{"formula": "TaFeIrGa", "sg": "F-43m", "xc": "DFT-r2SCAN", "Ta 5d orbital occupancy per atom": 3.9, "normalized first moment of the occupied Ta 5d projected density of states about EF [eV]": -3.46, "Fe 3d orbital occupancy per atom": 6.9, "normalized first moment of the occupied Fe 3d projected density of states about EF [eV]": -1.95, "Ir 5d orbital occupancy per atom": 7.9, "normalized first moment of the occupied Ir 5d projected density of states about EF [eV]": -3.85}
{"formula": "Ir₂B", "sg": "P4₂/mnm, No. 136", "xc": "DFT-r2SCAN", "58.4 nm reflectivity calculated with time-dependent DFT [%]": 24.7, "30.4 nm reflectivity calculated with time-dependent DFT [%]": 2.74, "TDDFT absorption depth at 58.4 nm [nm]": 4.8, "TDDFT absorption depth at 30.4 nm [nm]": 12.5}
{"formula": "GeSi₂Se₆", "sg": "C2/c, No. 15", "xc": "r2SCAN+rVV10", "dNN(Si–Se) [Å]": 2.27, "dNN(Ge–Se) [Å]": 2.36}
{"formula": "NbFeSi", "sg": "Pnma, No. 62", "xc": "DFT-r2SCAN", "C11 [GPa]": 329, "C12 [GPa]": 167, "C13 [GPa]": 91.3, "C22 [GPa]": 270, "C23 [GPa]": 121, "C33 [GPa]": 295}
{"formula": "CrHfVO6", "sg": "P42nm", "xc": "r2SCAN+U", "Curie point [K]": 37, "mean-field estimate of the ordering temperature [K]": 47, "ΘCW [K]": 47, "magnon bandwidth [meV]": 13, "spin-wave stiffness [meV Å²]": 39, "exchange stiffness coefficient [pJ/m]": 0.49}
{"formula": "Sr3As2", "sg": "P-3m1", "xc": "DFT (LDA)", "computed band gap [eV]": 0.4}
{"formula": "BaSrLaWO₆", "sg": "P1̄, No. 2", "xc": "r2SCAN+U", "W 5d orbital occupancy per atom": 3.2, "barycentre of the filled part of the W 5d band referenced to the valence band edge Ev [eV]": -5.15, "O 2p orbital occupancy per atom": 5.0, "barycentre of the filled part of the O 2p band referenced to the valence band edge Ev [eV]": -3.94}
{"formula": "LaIrGa₂", "sg": "P2₁/m, No. 11", "xc": "DFT-r2SCAN", "modulus of rigidity [GPa]": 26.7, "elastic modulus [GPa]": 72.6, "Poisson coefficient": 0.36, "theoretical density [g cm⁻³]": 9.63, "K [GPa]": 77.0, "universal anisotropy index A^U": 3.8}
{"formula": "PdSi(011) (Pnma)/BaGeO₃(001) (P2₁2₁2₁) interface", "xc": "r2SCAN+rVV10 with HSE06 band edges", "remark": "this method failed a lab check: a barrier's change between two metals on one substrate", "ΦBn [eV]": 0.67, "ΦBp [eV]": 4.84}
{"formula": "amorphous tungsten-boron (70 at.% W and 30 at.% B)", "xc": "DFT-r2SCAN", "remark": "a learned potential made the glass", "mass per unit volume [g cm⁻³]": 16.6}
{"formula": "VSeS", "sg": "P-3m1", "case": "2 + 2 superlattice", "xc": "vdW-DF-cx", "density of electronic states g(E) within roughly 0.4 eV on either side of the Fermi level [states/eV per atom]": 0.665}
{"formula": "1T-palladium diselenide", "xc": "DFT-PBEsol", "volume per atom [A^3/atom]": 19, "observed": "PdSe2 (Pbca): volume 21.20 Å³/atom (diffraction)"}
{"formula": "ScAm2TaO7", "sg": "Imma", "xc": "DFT-r2SCAN", "effective valence band density of states (300 K) [per cm³]": 3.9e+19, "VB1–VB2 splitting in the spin channel of the VBM [eV]": 0.10, "E_VBM − E_VBM(opposite spin) [eV]": 2.17}
{"formula": "CaAsP", "sg": "Pm, No. 6", "case": "at 600 K", "xc": "DFT-r2SCAN", "median vg of heat-carrying phonons along the κ_max direction [km/s]": 2.1, "median lifetime of heat-carrying phonons along the direction of highest thermal conductivity [ps]": 2.3}
{"formula": "Sm(NH2SO3)3·2H2O", "sg": "P-1", "xc": "r2SCAN+rVV10", "remark": "4f levels left out", "computed Eg^dir [eV]": 6.31}
{"formula": "Pr₅Ru₂O₁₂", "sg": "C2/m, No. 12", "xc": "DFT-r2SCAN", "remark": "4f levels left out", "formation energy relative to the convex hull [meV per atom]": 0.0, "theoretical density [g cm⁻³]": 6.44, "non-4f contribution to the total magnetic moment [μB per formula unit]": 0.00}
{"formula": "Ba₂CdN₂", "sg": "I4/mmm, No. 139", "xc": "DFT-r2SCAN", "remark": "doubtful", "minimum first-shell distance around Ba [Å]": 2.611, "largest Ba–ligand distance in the first coordination shell [Å]": 2.611}
{"formula": "SrTeS₂", "sg": "C2/c, No. 15", "xc": "r2SCAN+SOC", "remark": "The undoped crystal's own electrons and holes change the coefficient by 10 μV/K or more up to 10¹⁹ per cm³ at 900 K, and the second set's often at heavier doping and lower temperature too. Those values, of which some even have their sign reversed, hang on the gap, and on giving electrons and holes the same relaxation time. r2SCAN usually makes a gap too narrow. HSE06 gives these bands a gap of 1.45 eV", "Seebeck coefficient S of the undoped material at 600 K [μV/K]": -494, "Seebeck coefficient S of the undoped material at 900 K [μV/K]": -395}
{"formula": "LaBN₂", "sg": "P1̄, No. 2", "xc": "DFT-r2SCAN", "hole effective mass mh* at 14° from the (001) normal [m_0]": 1.2, "hole effective mass at 26° from the b axis [m_0]": 2.1, "mh at 26° to the (100) plane normal [m_0]": 2.8}
{"formula": "Hf4ZnAlC2", "sg": "P-6m2", "xc": "DFT-r2SCAN", "R at λ = 450 nm [%]": 39, "R at λ = 550 nm [%]": 39, "R at λ = 633 nm [%]": 50, "R at λ = 650 nm [%]": 52}
{"formula": "LaPd₉Sn₂", "sg": "P4/mmm, No. 123", "xc": "DFT-r2SCAN", "absorption cross section per particle volume (C_abs/V) for a small sphere immersed in water, 400 to 700 nm [μm²/μm³]": 15, "absorption cross section per particle volume (C_abs/V) for a small sphere immersed in water, 700 to 1350 nm [μm²/μm³]": 3.6}
{"formula": "RbScIn₂Cl₆", "sg": "R3, No. 146", "case": "Zn(In) (site 2 of 2), 1 in 6", "xc": "DFT (LDA)", "remark": "doubtful: the moment doesn't fit the electron count, so bands are partly filled on this k-mesh", "total spin magnetic moment of the cell [Bohr magnetons]": 0.778, "largest single-site spin moment (m_max) [Bohr magnetons]": 0.237}
{"formula": "K2Li2NpS4", "sg": "C2/m", "case": "237Np Mössbauer spectrum", "xc": "DFT-r2SCAN", "Np isomer shift δ (vs. NpAl₂) [mm/s]": -3}
{"formula": "Si₃As₄", "sg": "P4̄3m, No. 215", "xc": "r2SCAN shifted to the HSE06 gap", "n(0)": 3.62, "electronic part of the relative permittivity (εel)": 13.1, "optical constant n at 589 nm": 4.23, "photon energy hν at the 1 per micron onset of direct absorption [eV]": 1.25, "computed absorption onset relative to the band gap [eV]": 0.32, "photon energy hν at the 10 per micron onset of direct absorption [eV]": 1.95}
{"formula": "HfRh5As", "sg": "P4/mmm", "xc": "DFT-r2SCAN", "Hf 5d projected DOS at the Fermi level (states/eV per Hf atom)": 0.24, "Rh 4d projected DOS at the Fermi level (states/eV per Rh atom)": 0.69, "As 4s projected DOS at the Fermi level (states/eV per As atom)": 0.066, "As 4p projected DOS at the Fermi level (states/eV per As atom)": 0.16}
{"formula": "Na₂BaHfF₈", "sg": "P2/m, No. 10", "xc": "r2SCAN shifted to the HSE06 gap", "n(0)": 1.44, "electronic part of the relative permittivity (εel)": 2.09, "optical constant n at 589 nm": 1.45, "static electronic birefringence": 0.026, "birefringence at 589 nm": 0.027, "Abbe's number": 87}
{"formula": "HoPdTl", "sg": "P6̄2m, No. 189", "xc": "DFT-r2SCAN", "ρλ along the worst axis [×10⁻¹⁶ Ω m²]": 30.8}
{"formula": "divanadium pentoxide", "sg": "C2/m, No. 12", "xc": "DFT-r2SCAN", "modulus of rigidity [GPa]": 34.6, "elastic modulus [GPa]": 87.9, "Poisson coefficient": 0.27, "theoretical density [g cm⁻³]": 3.38, "K [GPa]": 32.4, "universal anisotropy index A^U": 4.5, "observed": "V2O5 (Pmmn): density 3.35 g/cm³ (298 K), bulk modulus 50 GPa"}
{"formula": "P-3m1 Co2AlSi2(11-20) on Fd-3m Ag2MoO4(110)", "xc": "r2SCAN+rVV10", "remark": "this method failed a lab check: work of separation", "work of interfacial separation [J m-2]": 1.99}
{"formula": "alpha-Y₂TiO₅", "case": "F(O), site 4c at 0.49 0.25 0.11, in the growth that favours it most", "xc": "r2SCAN with HSE06 band edges", "remark": "further charges may be stable", "formation energy E_f of the defect with charge +1 for a Fermi level at the top of the valence band [eV]": -3.72, "formation energy E_f of the defect with charge 0 for a Fermi level at the top of the valence band [eV]": 0.59}
{"formula": "MgLaIrGe₂", "sg": "C2, No. 5", "xc": "DFT-PBEsol", "volume per atom [A^3/atom]": 20}
{"formula": "Y₂Fe₉Al₈", "sg": "R3̄m, No. 166", "xc": "DFT-r2SCAN", "EFG Vzz (Y) [×10²¹ V/m²]": -0.61, "(Vxx − Vyy)/Vzz at the Y site": 0.00}